DFT results

| formula | space group | case | experimental value | functional | remark | result |
|---|---|---|---|---|---|---|
| Ba₈Rh₃Se | #166 | - | - | r2SCAN+rVV10 | - | electron population outside the atomic regions per formula unit 0.31 |
| Ti₄Mo | #87 | - | - | r2SCAN | - | net magnetization 0.00 μB/atom |
| BiMnVO₅ (1 1 3) | #2 | terminated by Bi₀.₅O (out of BiMnVO₅), with half a layer of BiMnVO₅, Bi₀.₅MnVO₄ (out of BiMnVO₅) and BiMnVO₅ beneath | - | r2SCAN+U | - | surface energy σ 0.72 J m-2 |
| LaYPTe | #160 | - | - | r2SCAN+rVV10 | - | calculated SOC-corrected band gap 0.00 eV |
| AlP₃O₉ | #9 | - | AlP3O9 (I-43d): refractive index 1.545 (powder, at 589 nm, grain immersion) | r2SCAN shifted to the HSE06 gap | - | RI at 589 nm (along b) 1.57; n(589 nm) at 47° from the a axis 1.59; refractive index at 589 nm at 10° to the c axis 1.59 |
| TbRu₂CP | #63 | ruthenium-99 Mössbauer spectra | - | r2SCAN | - | isomeric shift of ruthenium referred to Ru metal -0.26 mm/s; ruthenium nuclear quadrupole coupling e²Qq 0.39 mm/s; V_zz(Ru) 5.09 ×10²¹ V/m²; ruthenium electric field gradient (EFG) asymmetry parameter 0.87 |
| Ce₂Cl₅F₂ | #65 | - | - | r2SCAN+U | - | formation energy -2.90 eV per atom |
| BeZn₈As₆ | #51 | - | - | HSE06 | - | calculated direct gap E_g^dir 0.67 eV |
| Ti₂Ta₂C₃ | #12 | - | - | r2SCAN | - | average volume per atom 11.9 A^3/atom |
| Ca₂RuH₆ | #225 | - | - | the RPA on a reaction (on r2SCAN's orbitals) | - | RPA H₂ removal energy averaged over the entire H₂ content 1.87 eV per molecule |
| KZrSbO₅ | #15 | - | - | PBEsol | - | formation energy -2.20 eV per atom |
| CeNi₅ | #191 | - | - | r2SCAN | - | unscreened plasma energy of the conduction electrons 3.46 eV; unscreened plasma energy (minimum over polarisation directions) 3.13 eV; lowest plasmon frequency 8.88 eV; Q_LSP (−ε′/ε″) at 633 nm 0.27; solar absorptance of an opaque sample 34 %; visible light transmission (VLT) through a 10 nm film 18 % |
| AgBiO(SeO₄) | #15 | - | - | r2SCAN | - | average volume per atom 16.6 A^3/atom |
| CuSn₂GaO₄ | #12 | +2% uniaxial strain along [001] | - | HSE06 | - | calculated E_g^dir 2.499 eV; strain energy per atom 2.837 meV per atom; longitudinal stress in uniaxial tension (+) or compression (−) 3.129 GPa |
| amorphous Cu69Hf31 | - | - | - | r2SCAN | a learned potential made the glass | harmonic phonon specific heat at 500 K 0.247 J/(g K); harmonic phonon specific heat at 600 K 0.249 J/(g K) |
| cubic germanium (110)/rhombohedral barium titanate (112̄0) | - | - | - | r2SCAN+rVV10 | - | W_sep 1.18 J m-2; minimum distance across the interface d_min 1.90 angstrom; interface dipole potential 1.37 eV |
| FeNbO₃F | #11 | - | - | r2SCAN+U | - | effective mass of electrons along the crystallographic b axis 1.1 mₑ |
| wurtz-stannite Ag₂CdGeS₄ | - | - | - | r2SCAN | without LO-TO splitting | top zone-centre optical mode 385 cm⁻¹ |
| ScHf₂Pt₉ | #123 | - | - | r2SCAN | - | V_zz(Sc) 0.28 ×10²¹ V/m²; scandium electric field gradient (EFG) asymmetry parameter 0.00; Sc quadrupolar coupling magnitude 1.47 MHz; highest nuclear quadrupole resonance frequency of scandium 0.315 MHz; hafnium electric field gradient (EFG) asymmetry parameter 0.00 |
| Ge₂SiO₆ (1 1 0) | #15 | O-terminated, with Ge beneath | - | r2SCAN | - | surface energy σ 0.73 J m-2 |
| Hf3AlN | Cmcm | - | - | PBEsol + SOC | - | Drude plasma frequency 3.8 eV; r.m.s. band velocity at the Fermi level 0.43 ×10⁶ m/s; total DOS at the Fermi level (both spins) 0.50 per eV per atom; λ 0.35; electron–phonon transport coupling constant λ_tr 0.38; energy below which phonons contribute 50% of the transport coupling constant λ_tr 15 meV |
| Ir₃In₇ | #229 | - | - | r2SCAN | - | real part of the relative permittivity at 633 nm 5.2; absorptive part ε_2 of the complex permittivity for 633 nm light 11 |
| CrB-type ScSi | #63 | - | - | LDA | - | softest optical mode frequency at q = 0 (negative if unstable) 190.0 cm⁻¹ |
| SnS | #186 | - | SnS (herzenbergite, Pnma): formation enthalpy -24 kcal/mol | r2SCAN+rVV10 | - | formation energy -0.41 eV per atom |